Calculated properties

Crystal  Symmetry  System  measured  Functional  Remark  Result
thallium palladium iodide Tl2PdI4  P4/mmm  -  -  r²SCAN+rVV10  -  theoretical minimum vertical gap between the valence and conduction bands 0.82 eV; theoretical E_g^SOC 0.44 eV
CaAg11Zn  C2/m  neutral Ag vacancy, site 8j at 0.17 0.18 0.35, Ag-rich  -  r2SCAN meta-GGA  -  defect formation enthalpy ΔH_f 0.67 eV
PtB (platinum monoboride)  R-3m  -  -  GGA-PBEsol  -  magnetic moment 0.00 μB/atom
TaWMoAs3  R3  -  -  r2SCAN meta-GGA  -  (ρλ)_c 9.010 10⁻¹⁶ Ω m²
barium calcium arsenide BaCaAs2  P-62m  -  -  HSE06 + SOC  -  ratio of a-axis electrical conductivity to relaxation time at 300 K without doping 8.6e-05 ×10¹⁸ per Ω m s; ratio of a-axis electrical conductivity to relaxation time at 600 K without doping 0.021 ×10¹⁸ per Ω m s; ratio of a-axis electrical conductivity to relaxation time at 900 K without doping 0.16 ×10¹⁸ per Ω m s; c-axis electrical conductivity per relaxation time σ/τ of the undoped material at 300 K 0.00067 ×10¹⁸ per Ω m s; c-axis electrical conductivity per relaxation time σ/τ of the undoped material at 600 K 0.20 ×10¹⁸ per Ω m s; c-axis electrical conductivity per relaxation time σ/τ of the undoped material at 900 K 1.8 ×10¹⁸ per Ω m s
Ca6MnO8  Fm-3m  -  -  r²SCAN+U shifted to the HSE06 gap  -  direct absorption onset at α = 10 μm⁻¹ 4.29 eV; α_direct at λ = 589 nm 0.00 per μm; photovoltaic efficiency limit of a 0.5 μm film from direct optical transitions 0.0 %
Sc12In3Ga intermetallic  P4/mmm  -  -  r2SCAN meta-GGA  -  per-atom electron population of the occupied Ga(4s) states 1.3; barycentre of the filled part of the Ga 4s band referenced to the Fermi energy -6.34 eV; per-atom electron population of the occupied Ga(4p) states 2.9; barycentre of the filled part of the Ga 4p band referenced to the Fermi energy -1.88 eV
strontium ruthenium oxide SrRu2O6  P-31m  -  -  r2SCAN meta-GGA  -  average volume per atom 13.8 A^3/atom
B1 Li1 Mg1 N2  I-4m2  -  -  GGA-PBEsol  -  B_0 83 GPa
TlCrO3  Pnma  -  -  r2SCAN meta-GGA  -  stabilization energy of the most stable spin configuration found, collinear or not, relative to the trial's own configuration 0.0 meV per magnetic atom; energy lowering due to spin noncollinearity with the structure frozen 0.0 meV per magnetic atom; energy gain of noncollinear order over the lowest collinear state 0.0 meV per magnetic atom; energy lowering from the most stable planar or collinear to a non-coplanar spin structure 0.0 meV per magnetic atom; energy of the FM state above the lowest magnetic order (collinear or noncollinear) 29.7 meV per magnetic atom; magnetization allowing for noncollinear spins 0.00 T
strontium palladium gallium arsenide Sr2Pd4GaAs3  P-4m2  -  -  r2SCAN meta-GGA  -  elastic constant C11 134 GPa; elastic constant C12 55.4 GPa; elastic constant C13 83.9 GPa; elastic constant C33 133 GPa; elastic constant C44 37.6 GPa; elastic constant C66 23.6 GPa
sodium calcium cerium selenide Na2Ca3CeSe6  C2/m  -  -  r²SCAN+rVV10  -  per-atom electron population of the occupied Ce(5d) states 2.1; per-atom electron population of the occupied Ce(4f) states 1.0; band center ε_4f − E_VBM of occupied Ce states -0.62 eV; per-atom electron population of the occupied Se(4p) states 5.1; band center ε_4p − E_VBM of occupied Se states -1.24 eV
SrMnSn intermetallic  P4/nmm  for T = 300 K  -  r2SCAN meta-GGA  -  lattice thermal conductivity along the a axis 4.7 W m-1 K-1; κ_L along b 4.7 W m-1 K-1; phonon thermal conductivity parallel to c 2.6 W m-1 K-1
barium nickel cobalt oxide BaNi7Co6O18  P-1  -  -  r²SCAN+U  -  E_form -1.27 eV per atom
Pt8Ni intermetallic  I4/mmm  (001) surface plane, slab thickness = 3.9 Å  -  PBEsol+DMFT  -  largest screened d-shell local moment in the paramagnetic phase 0.692 Bohr magnetons; largest instantaneous d-electron local moment 1.061 Bohr magnetons
dolomite-type MgSn(BO3)2  -  (01-12) surface plane, a half layer of O termination above a half layer of B2O2, a half layer of O and MgSn  -  r2SCAN meta-GGA  -  height of occupied surface states above the valence-band maximum (VBM) 0.52 eV; isotropic surface stress f (tensile positive) 0.8 N/m
F1 O4 Sb3  P21/c  electrons as charge carriers  -  HSE06 + SOC  -  absolute Seebeck coefficient S(T = 600 K) at doping level N = 1e+18 cm⁻³ -663 uV/K; absolute Seebeck coefficient S(T = 600 K) at doping level N = 1e+19 cm⁻³ -464 uV/K; absolute Seebeck coefficient S(T = 600 K) at doping level N = 1e+20 cm⁻³ -268 uV/K; absolute Seebeck coefficient S(T = 600 K) at doping level N = 1e+21 cm⁻³ -104 uV/K
Y5Rh4Zn intermetallic  P4/mmm  -  -  r2SCAN meta-GGA  -  unscreened plasma frequency 3.79 eV; root-mean-square Fermi velocity 4.85 ×10⁵ m/s; interconnect figure of merit ρλ 18.4 ×10⁻¹⁶ Ω m²; plasma frequency along the direction where it is lowest 3.14 eV; Drude plasma energy (maximum over directions) 4.07 eV; ρλ product along the best axis 15.3 ×10⁻¹⁶ Ω m²
Y2Ir3Al intermetallic  R-3m  -  -  r2SCAN meta-GGA  -  unscreened plasma frequency 4.19 eV; root-mean-square Fermi velocity 5.16 ×10⁵ m/s; interconnect figure of merit ρλ 15.1 ×10⁻¹⁶ Ω m²; plasma frequency along the direction where it is lowest 3.40 eV; Drude plasma energy (maximum over directions) 5.42 eV; ρλ product along the best axis 9.83 ×10⁻¹⁶ Ω m²
ε-iron monosilicide  -  -  C44 125.2 GPa (single crystal, 300 K)  vdW-DF3-opt2  -  elastic stiffness coefficient c33 390 GPa; elastic stiffness coefficient c44 158 GPa; elastic stiffness coefficient c66 158 GPa
Sc2Zn15Ga2 intermetallic  R-3m  -  -  r2SCAN meta-GGA  -  average volume of scandium atoms by Bader partitioning 12.8 Å³; average volume of zinc atoms by Bader partitioning 15.1 Å³; average volume of gallium atoms by Bader partitioning 17.6 Å³
CaY3Pd12  P4/mmm  -  -  r2SCAN meta-GGA  -  λ_dip (reflectance) 650 nm; reflectance R(λ_dip) 41 %
ScZr2Rh intermetallic  I4/mmm  -  -  r2SCAN meta-GGA  -  theoretical VBM–CBM gap 0.00 eV
Ca2Al intermetallic  Pnma  -  -  r2SCAN meta-GGA  -  spectral reflectance R(λ) at 450 nm 59 %; spectral reflectance R(λ) at 550 nm 60 %; spectral reflectance R(λ) at 633 nm 57 %; spectral reflectance R(λ) at 650 nm 58 %
amorphous Ge22Sb22Se56  -  -  -  r²SCAN with HSE06's shift  a learned potential made the glass  index of refraction at 1550 nm 3.232
Ti(0001) on AlP(111)A  -  -  -  r²SCAN+rVV10  this method failed a lab check: work of separation  interfacial work of separation 3.27 J/m²
RbF·H2O  Pnma  -  -  r2SCAN meta-GGA  -  frequency ω of the strongest infrared-active mode 3215 cm-1; IR intensity of the most intense mode 2046 km/mol; summed IR intensity ΣI_IR 3491 km/mol; highest longitudinal-optic (LO) polar mode frequency 3339 cm-1
β-cobalt tetraborate  -  for T = 300 K  -  r²SCAN+U  -  lattice thermal conductivity along the a axis 20 W m-1 K-1; κ_L along b 22 W m-1 K-1; phonon thermal conductivity parallel to c 24 W m-1 K-1
Tb4CoCd intermetallic  F-43m  -  -  r2SCAN meta-GGA  -  electron–phonon coupling constant λ 0.50; relative contribution of the three lowest phonon branches to λ 11 %; critical temperature for superconductivity with the 4f electrons treated as nonmagnetic 0.64 K; anisotropic superconducting T_c neglecting 4f magnetic moments 0.64 K; McMillan T_c neglecting 4f magnetic moments 0.73 K; superconducting transition temperature from the Allen–Dynes equation without 4f moments 0.74 K
yttrium scandium indium nitride Y2ScInN4  Pmm2  [001] axis strained uniaxially by -2.4%  -  AK13  -  theoretical VBM–CBM gap 1.42 eV
ZrIrCoAl intermetallic  F-43m  -  -  HSE06 hybrid DFT  -  electronic density of states near the Fermi level (within about 0.2 eV) 0.207 states/eV per atom; spin polarization P close to the Fermi level 100 %; VRH shear modulus G 91.46 GPa; Hill Young's modulus E_H 234.9 GPa; elastic stiffness coefficient c11 275.2 GPa; elastic stiffness coefficient c12 134.8 GPa
lanthanum gadolinium nitride La3GdN4  P1  -  -  r2SCAN meta-GGA  -  electron effective mass for density of states calculations 1.3 m_0; CB effective density of states at 300 K 3.5e+19 cm^-3; energy difference from the first conduction band to the next with the same spin 0.08 eV; exchange splitting between the conduction band minima of the two spin channels 0.04 eV; hole mass 0.79 m_0; hole DOS mass m_dh 0.99 m_0